Cu4AsTe3 in Cmm2 was studied in r2SCAN, where its D_calc equals 6.57 g cm⁻³, its cohesive energy per atom equals 3.16 eV atom⁻¹ and its DOS at EF equals 0.317 per eV per atom.
Within r2SCAN, Ta in Im-3m (-0.75% biaxial strain in the (001) plane) is found to have a volume per atom of 17.9 Å3/atom. Experiment gives unstrained Ta (Im-3m) a volume of 18.01 Å³/atom (diffraction).
Within RPBE+D3, zinc-blende BP in F-43m is found to have a volume per atom of 11.7 Å3/atom. Experiment gives BP (F-43m) a volume of 11.68 Å³/atom (diffraction).
Within r2SCAN+rVV10, Ba2SnCl6 in #157 is found to have a D_calc of 4.07 g cm⁻³, an energy above the lowest-energy combination of other phases of 9 meV atom⁻¹ and a cohesive energy per atom of 4.17 eV atom⁻¹.
Within PBEsol, Li2Ag3H in #164 is found to have an intrinsic (phonon-limited) resistivity along the easy transport direction at 300 K of 3.20 μΩ-cm, an electrical resistivity anisotropy ratio (max/min) of 6.78 and a square-wire resistivity ρ (w = 8 nm, T = 300 K) of 9.0 μΩ-cm.
body-centered cubic elemental rubidium (+1.6% isotropic strain within the (111) plane) was studied in r2SCAN, where its near-Fermi-level density of states (DOS, window half-width ≈ 0.2 eV) equals 0.827 states/eV per atom, its average band velocity magnitude at EF equals 8.220 10⁵ m/s, its Drude plasma energy ħω_p averaged over directions equals 3.789 eV, its basal-plane Drude plasma energy ħω_p equals 3.791 eV, its free-carrier plasma energy in the c direction equals 3.785 eV and its (ρλ)_avg over directions equals 26.89 10⁻¹⁶ Ω m². When unstrained Rb (Im-3m) is measured, the plasma energy is 3.65 eV (from optical plasma edge, core polarisation neglected).
Within r2SCAN, Ta2VB6 in #166 is found to have a volume per atom of 8.8 Å3/atom.
Within r2SCAN+rVV10, In2MoS2 in P-3m1 is found to have a D_calc of 6.12 g cm⁻³, an energy above the lowest-energy combination of other phases of 33 meV atom⁻¹, a cohesive energy per atom of 4.05 eV atom⁻¹ and a DOS at EF of 0.24 per eV per atom.
BaI4 in #14 was studied in r2SCAN+rVV10, where its D_calc equals 4.92 g cm⁻³ and its cohesive energy per atom equals 2.84 eV atom⁻¹.
Within SevenNet-0+D3(BJ) (machine-learned potential), a sheet of WSSe (two layers, turned 180°, S over W) is found to have a binding energy per unit area between the two layers of 0.546 J/m2.
Within HSE06, of the electrons alone, at long wavelengths, CaThF6 in #150 is found to have a birefringence of 0.014 and an index of refraction (n) of 1.563.
Within r2SCAN, of the electrons alone, at long wavelengths, thortveitite-type dicalcium diarsenate is found to have an index of refraction (n) of 1.700 and a birefringence of 0.045.
Tl4PbTe3 in #140 was studied in PBE, where its volume per atom equals 34.1 Å3/atom. Measurements on Tl4PbTe3 (I4/mcm) find a volume of 31.96 Å³/atom (diffraction).
A sheet of PtSe2 (two layers, parallel, Se over a deeper Se) was studied in HSEsol, where its EA equals 4.62 eV.
LaIr3Si2 in #191 was studied in r2SCAN, where its volume per atom equals 16.8 Å3/atom.
RbSrAs in #62 was studied in r2SCAN+rVV10, where its D_calc equals 3.91 g cm⁻³ and its cohesive energy per atom equals 2.94 eV atom⁻¹.
Within HSE03, dimagnesium silicide in #225 (uniaxial [111] strain of -2.4%) is found to have a calculated Eg of 0.28 eV. Measurements on unstrained Mg2Si (Fm-3m) find a band gap of 0.77 eV (extrapolated to 0 K).
Within r2SCAN, Li2CuPb in #216 is found to have a lowest q = 0 optical phonon frequency ν_opt (minus sign if imaginary) of 120.7 1/cm.
Within a learned potential, on a structure that the potential relaxed and DFT didn't, LiFe3F8 in #162 is found to have a MLIP-relaxed volume (no DFT relaxation) of 11.39 Å3/atom, a ΔEf with both energy and relaxation from an ML potential instead of DFT of -2.602 eV atom⁻¹ and a ML-potential decomposition energy (negative if stable, structure relaxed by the potential and not by DFT) of 65 meV atom⁻¹.
ZnBe2S3 in #31 (carriers: holes) was studied in PBEsol, with the gap widened to HSE06's, where its electronic part of the relative permittivity after widening the bandgap to that of HSE06 equals 5.0 and its total (electronic + ionic) dielectric constant with the gap shifted to that of HSE06 equals 7.5.
Within PBEsol, GeSiC2 in R3m (+2.4% biaxial strain in the (0001) plane) is found to have a mh* (harmonic average over directions) of 0.368 mₑ, a G_VRH of 140.6 GPa, a VRH-averaged elastic modulus E of 322.0 GPa, a single-crystal elastic constant C11 of 363.2 GPa and a single-crystal elastic constant C12 of 42.90 GPa.
Within LDA, TaAgCo2 in P4/mmm (remark: doubtful) is found to have a near-Fermi-level density of states (DOS, window half-width ≈ 0.2 eV) of 0.151 states/eV per atom.
TlCo(SO4)2 in C2/m was studied in r2SCAN, where its D_calc equals 4.45 g cm⁻³ and its cohesive energy per atom equals 4.32 eV atom⁻¹.
Within HSE06, an ultrathin sheet of ordered GaTe0.5Se0.5 (parallel-stacked bilayer, Te on top of Ga) is found to have a calculated direct band gap of 1.700 eV.